First-principles data

With r2SCAN with HSE06 band edges, we obtain for the TiSi2–AlGaN2(10-10) interface (remark: this method failed its lab check) an n-type SBH of 0.84 eV and a p-type SBH of 3.34 eV.
With DFT (r2SCAN), we obtain for monoclinic YAsF14B2 [P21/m, no. 11] an average surface energy of the equilibrium crystal shape of 0.19 J/m2, a fraction of the Wulff shape covered by the predominant {hkl} family of 43 %, a degree of flatness of the equilibrium particle shape of 1.63, a particle elongation (Gibbs–Wulff construction) of 1.8, a Wulff shape sphericity Ψ of 0.80 and a 5 nm particle formation energy of -3.092 eV/atom.
Calculations on Ba3LaSe4 [Cmmm] with r2SCAN+rVV10 yield a visible light transmission (VLT) through a 10 nm film of 95 %, a width of the hyperbolic frequency range of 0.00 eV and a mean ε2 over 800–2500 nm (interband only, no Drude term) of 0.94.
Calculations on rhombohedral PtTe [R-3m, no. 166] with r2SCAN+D3 yield a unit-cell edge length a of 3.962 angstrom and a unit-cell parameter c of 20.110 angstrom. Measurements on it find a = 3.961, c = 19.815 Å (ZrCl-type rhombohedral, 200 K, hexagonal setting, single crystal x-ray diffraction).
Calculations on a random alloy of PtSe0.743S1.257 [P-3m1] with hybrid DFT (HSE06) yield a calculated E_gap with SO coupling of 0.86 eV and a calculated minimum vertical gap between the valence and conduction bands of 1.41 eV.
With r2SCAN+rVV10 with HSE06 band edges, we obtain for the point defect Cl_{O} in triclinic C7H14N2O4 [P-1, no. 2] (2i, frac. coords. 0.37 0.53 0.31, atomic μ fixed by the host's decomposition phases) a formation energy with the Fermi level at midgap of 1.45 eV.
With DFT (r2SCAN), we obtain for cubic CoV3 [Pm-3n, no. 223] an average partial charge on vanadium by Bader partitioning of 0.54 e and an average partial charge on cobalt by Bader partitioning of -1.62 e.
Calculations on EuGe2-type BaSi2 with hybrid DFT (HSE06) yield a DOS near EF (about ±0.2 eV) of 0.205 states/eV per atom and a Fermi velocity averaged over the Fermi surface of 6.731 10⁵ m/s.
With DFT (r2SCAN), we obtain for Ce2NiB10 [Pbam] a Vzz(Ni) of 3.83 ×10²¹ V/m², an asymmetry parameter of the electric field gradient at Ni of 0.95, an absolute value of eQV_zz/h at the nickel nucleus of 15.0 MHz and a max. NQR freq. (Ni) of 8.56 MHz.
Calculations on tetragonal AuPd3Ba2Ge4 [P-4m2, no. 115] with DFT (r2SCAN) yield an unscreened plasma energy of the conduction electrons of 4.34 eV, a minimum unscreened plasma energy over polarizations of 2.52 eV, a lowest plasmon excitation energy of 12.17 eV, a localised surface plasmon Q factor (−ε1/ε2) for 633 nm light of 0.78, an absorptance averaged over the solar spectrum in the opaque limit of 37 % and a visible light transmission (VLT) through a 10 nm film of 41 %.
Calculations on tetragonal RhOsCsP2 [I-4m2, no. 119] with DFT (r2SCAN) yield an Os 5d partial density of states at the Fermi level per eV per Os atom of 0.39, a Rh 4d partial density of states at the Fermi level per eV per Rh atom of 0.28 and a P 3p partial density of states at the Fermi level per eV per P atom of 0.21.
With DFT (r2SCAN), we obtain for triclinic Be3LaH9 [P1, no. 1] a magnetic moment per atom of 0.00 Bohr magnetons per atom.
Calculations on monoclinic Ta3GdO9 [P21/m, no. 11] with DFT (r2SCAN) yield a volume of 12.6 Å³/atom.
Calculations on the InAlAs (In fraction 0.4375)/InAlP (In fraction 0.6875) heterojunction, coherently strained to (110)-oriented InP with HSE06 + SOC yield a conduction band offset ΔEc (positive if lower in In0.4375Al0.5625As) of -0.011 eV, a valence band offset ΔEv (positive if lower in In0.6875Al0.3125P) of 0.225 eV, a calculated band gap of In0.4375Al0.5625As of 1.497 eV and a calculated band gap of In0.6875Al0.3125P of 1.712 eV.
Calculations on tetragonal Ga2Ca2Sr [P4/mbm, no. 127] with MS1 (remark: doubtful) yield a DOS near EF (about ±0.4 eV) of 0.725 states/eV per atom.
Calculations on T1-phase NaNbO3 [Cmcm] with DFT (r2SCAN) yield a ΔE_hull of 9 meV/atom, a cohesion energy of 5.94 eV/atom and a mass density of 4.62 g/cc. Experiment gives NaNbO3 (orthorhombic, Pbcm) a density of 4.55 g/cm³.